Computed values

Calculations on Y$_2$Pt$_6$Ge (P-3m1, no. 164) with DFT (r2SCAN) yield a total DOS at the Fermi energy calculated with SOC of 0.34 per eV per atom.
Calculations on CoSc$_7$Br$_{12}$ (R-3, no. 148) with r²SCAN+rVV10 yield a mean atomic volume of 26.1 Å3/atom.
Calculations on zirconium digermanide (Fddd, no. 70) with DFT (r2SCAN) yield a K$_0$ of 119 GPa.
With DFT (r2SCAN), we obtain for CdHg2MgTe4 (I-4) (remark: without LO-TO splitting) a highest optical phonon frequency at Γ of 246 cm-1.
Calculations on Y$_2$Sc$_2$Sn$_2$N (I4/mmm, no. 139) with DFT (r2SCAN) yield a Sc–N nearest-neighbor distance of 2.22 Å, an Y–N nearest-neighbor distance of 2.55 Å and a Sc–Sn nearest-neighbor distance of 3.10 Å.
With DFT (r2SCAN), we obtain for HfNb2Pd15Si3 (Cmmm) (+0.8% uniaxial strain along [010]) a mean atomic volume of 15.4 Å3/atom.
Calculations on the ML antimonene/TaS$_2$ interface with r²SCAN+rVV10 yield an unrelaxed separation energy per unit area of 0.313 J/m2, an interlayer distance of 3.26 Å, a work function Φ of the contact of 6.11 eV and a vacuum level with the sheet relative to that without it of -1.01 eV.
With r²SCAN+rVV10, we obtain for Rb$_3$LaU$_2$Se$_6$ (C2/m, no. 12) a U–Se nearest-neighbor distance of 2.97 Å, a La–Se nearest-neighbor distance of 3.02 Å and a Rb–Se nearest-neighbor distance of 3.41 Å.
Calculations on electrons in CuP4N7 (Pmn21) with HSE06 with spin–orbit coupling yield a Seebeck coefficient S at T = 600 K and doping concentration 1e+18 cm⁻³ of -758 uV/K, a Seebeck coefficient S at T = 600 K and doping concentration 1e+19 cm⁻³ of -559 uV/K, a Seebeck coefficient S at T = 600 K and doping concentration 1e+20 cm⁻³ of -362 uV/K and a Seebeck coefficient S at T = 600 K and doping concentration 1e+21 cm⁻³ of -168 uV/K.
With r²SCAN with HSE06 band edges, we obtain for the Zn vacancy in Zn$_3$WN$_4$ (Pmn2$_1$, no. 31) (2a position, fractional coordinates 0, 0.17, 0, equilibrated with the crystal's decomposition phases) (remark: further charges may be stable) an E$_{form}$ at the VBM (q = -1) of 5.97 eV and an E$_{form}$ at the VBM (q = -2) of 6.73 eV.
As measured, BiInS3 (Pnma) has a band gap of 1.3 eV (film, 500 nm, optical absorption). Calculations on BiInS$_3$ (P2$_1$/m, no. 11) with hybrid DFT (HSE06) yield a calculated bandgap energy of 1.97 eV.
With HSE06 with spin–orbit coupling, we obtain for p-type transport in Sr$_2$ZnSbN (P2$_1$/m, no. 11) a Seebeck coefficient S at T = 900 K and doping concentration 1e+18 cm⁻³ of 535 uV/K, a Seebeck coefficient S at T = 900 K and doping concentration 1e+19 cm⁻³ of 362 uV/K and a Seebeck coefficient S at T = 900 K and doping concentration 1e+20 cm⁻³ of 182 uV/K.
Calculations on NiPtSi2 (Pmn21) with DFT (r2SCAN) yield a DOS near E$_F$ (about ±0.2 eV) of 0.243 states/eV per atom.
Calculations on ScPtSi (Pnma) with DFT (r2SCAN) yield an interband ε$_2$ at 3 eV of 11 and an interband ε$_2$ at 5 eV of 10.
With HSE06 with spin–orbit coupling, we obtain for p-type transport in Sr$_2$CaV$_2$O$_8$ (R-3m, no. 166) a Seebeck coefficient S at T = 600 K and doping concentration 1e+18 cm⁻³ of 800 uV/K, a Seebeck coefficient S at T = 600 K and doping concentration 1e+19 cm⁻³ of 601 uV/K, a Seebeck coefficient S at T = 600 K and doping concentration 1e+20 cm⁻³ of 404 uV/K and a Seebeck coefficient S at T = 600 K and doping concentration 1e+21 cm⁻³ of 216 uV/K.
Calculations on La2MgAu3Sn4 (P-4m2) with DFT (r2SCAN) yield a total DOS at the Fermi energy calculated with SOC of 0.34 per eV per atom.